Computed values

Cd$_2$Ge$_2$AsP$_3$ in #5, -1% uniaxial strain along [100] by vdW-DF-cx → calculated band gap E$_g$ 0.37 eV
CsLiTl$_2$Br$_8$ in #155 by r²SCAN+rVV10 → calculated band gap E$_g$ 2.03 eV
K$_2$Sn$_2$S$_5$ in #15 by r²SCAN+rVV10 → calculated band gap E$_g$ 1.88 eV; vs measured: band gap = 2.36 eV (monoclinic)
MgInBr$_2$Cl in #123, +3% uniaxial strain along [110], other dimensions held by DFT-HSE06 → calculated band gap E$_g$ 3.59 eV
Y2InBiO7 in Ama2 by GW (G0W0@HSE06) → calculated band gap E$_g$ 3.39 eV
trifluoroiodomethane in #36 by HSE06+D3 → calculated band gap E$_g$ 4.71 eV
Pd$_8$AgSe$_2$ in #8 by DFT-r2SCAN → calculated band gap E$_g$ 0.00 eV
lanthanum gallate in #140 by DFT-r2SCAN → calculated band gap E$_g$ 3.98 eV; vs measured: LaGaO3 (orthorhombic perovskite, Pnma): band gap = 4.4 eV
Pr$_2$Mo$_4$O$_{15}$ in #2 by DFT-HSE06 (remark: 4f levels left out) → calculated band gap E$_g$ 4.41 eV
LiTaOsGe in F-43m by DFT-HSE06 → calculated band gap E$_g$ 1.20 eV
CsRbFe$_2$Br$_8$ in #2 by DFT-HSE06 → calculated band gap E$_g$ 3.08 eV
C$_{10}$H$_{18}$F$_6$N$_4$Si in #14 by DFT-HSE06 → calculated band gap E$_g$ 5.81 eV
KBiSe$_2$ in #166, on the r2SCAN+rVV10 structure by G0W0@r²SCAN, plus r²SCAN's shift by spin-orbit coupling → calculated band gap E$_g$ 1.42 eV; vs measured: optical gap = 1.09 eV (at room temperature, by diffuse reflectance, on a powder)
KTP-type rubidium titanyl phosphate by AM05 → calculated band gap E$_g$ 3.17 eV; vs measured: optical gap = 3.35 eV (along b, polarized transmission)
Tl$_2$CuBr$_3$Cl in #71 by DFT-HSE06 → calculated band gap E$_g$ 0.47 eV
AsPO$_4$ in #63 by GW (G0W0@PBEsol) → calculated band gap E$_g$ 5.70 eV
Mn$_8$Ge in #139 by DFT-HSE06 → calculated band gap E$_g$ 0.00 eV
NiRh$_2$Zn in #123 by DFT-HSE06 → calculated band gap E$_g$ 0.00 eV
BaZr0.25Bi0.75O3 in Pm-3m, random alloy by DFT-HSE06 → calculated band gap E$_g$ 0.42 eV
MgCdSb$_4$ in #20 by r²SCAN+rVV10 → calculated band gap E$_g$ 0.21 eV
β-acetonitrile (C$_2$H$_3$N), at 2 GPa by MN15-L → calculated band gap E$_g$ 6.93 eV
Al$_4$SnSiS$_2$ in #82 by DFT-HSE06 → calculated band gap E$_g$ 1.34 eV
Fe$_{14}$GaAl in #65 by DFT-r2SCAN → calculated band gap E$_g$ 0.00 eV
Hf2Ni2P3 in C2/m by DFT-HSE06 → calculated band gap E$_g$ 0.00 eV